CdAl4P4Te (R3m), +2% strain along the [11-20] axis, no transverse cell relaxation
functional: SevenNet-0 (machine-learned potential)
remark: without LO-TO splitting
highest phonon wavenumber at q = 0 (without LO–TO splitting): 406 cm^-1

LaRhPtSi2 (P4/nmm)
functional: SevenNet-l3i5 (machine-learned potential)
remark: without LO-TO splitting
highest phonon wavenumber at q = 0 (without LO–TO splitting): 330 cm^-1

TaNi2Si2 (I4/mmm)
functional: SG4
remark: without LO-TO splitting
highest phonon wavenumber at q = 0 (without LO–TO splitting): 567 cm^-1

CaMgHf2O6 (Imm2)
functional: PBEsol
remark: without LO-TO splitting
highest phonon wavenumber at q = 0 (without LO–TO splitting): 795 cm^-1

MoPtAl2 (P4/mmm), at the lattice parameters of MoCuAl2
functional: HSE06
remark: doubtful: differences from other cells or methods may come from unequal k-meshes, smearings or other settings; without LO-TO splitting
highest phonon wavenumber at q = 0 (without LO–TO splitting): 371 cm^-1

In4AlAs4Sb (R3m)
functional: PET-OMat-S (machine-learned potential)
remark: without LO-TO splitting
highest phonon wavenumber at q = 0 (without LO–TO splitting): 341 cm^-1

LaTiO2N (I212121)
functional: r2SCAN
remark: without LO-TO splitting
highest phonon wavenumber at q = 0 (without LO–TO splitting): 859 cm^-1

alpha-CO
functional: vdW-DF3-opt2
remark: without LO-TO splitting
highest phonon wavenumber at q = 0 (without LO–TO splitting): 2116 cm^-1
measured: highest zone-centre phonon 2139 cm⁻¹ (Raman scattering)

Li3AlMo2O6(AsO4)2 (P-1)
functional: r2SCAN
remark: without LO-TO splitting
highest phonon wavenumber at q = 0 (without LO–TO splitting): 966 cm^-1

rock-salt CaO (Fm-3m), +2% biaxial strain in the (110) plane, other dimensions held
functional: PBEsol
remark: without LO-TO splitting
highest phonon wavenumber at q = 0 (without LO–TO splitting): 255 cm^-1
measured: unstrained CaO (Fm-3m): highest zone-centre phonon 311 cm⁻¹

VNIF3 (P-1)
functional: r2SCAN+D3(BJ)
remark: without LO-TO splitting
highest phonon wavenumber at q = 0 (without LO–TO splitting): 1093 cm^-1

HfPd9Si2 (P4/mmm)
functional: PET-MAD-S 1.6 (machine-learned potential)
remark: without LO-TO splitting
highest phonon wavenumber at q = 0 (without LO–TO splitting): 232 cm^-1

NiAu4Cu (P4/mmm)
functional: HSE06
remark: without LO-TO splitting
highest phonon wavenumber at q = 0 (without LO–TO splitting): 209 cm^-1

BaSr4Ti5O15 (P4/mmm)
functional: r2SCAN
remark: has imaginary modes; without LO-TO splitting
highest phonon wavenumber at q = 0 (without LO–TO splitting): 777 cm^-1
measured: Ba0.2Sr0.8TiO3 (alloy, R3m): highest zone-centre phonon 541 cm⁻¹ (10 K, Raman)

BeCuGaSe3 (Cm)
functional: PBEsol
remark: without LO-TO splitting
highest phonon wavenumber at q = 0 (without LO–TO splitting): 515 cm^-1

Mg2Rh3O8 (C2/m)
functional: r2SCAN
remark: without LO-TO splitting
highest phonon wavenumber at q = 0 (without LO–TO splitting): 653 cm^-1